HSE06 run on SrCs2P4O12 [I-4] finished: computed direct gap E_g^dir = 7.52 eV, computed energy gap including spin-orbit interaction = 7.47 eV
HSE06 run on ZnMnTe2 [R3m] finished: computed direct gap E_g^dir = 2.32 eV, computed energy gap including spin-orbit interaction = 2.20 eV; vs measured: ZnMnTe2 (alloy, F-43m): optical gap = 2.0 eV (UV-vis-NIR absorption edge)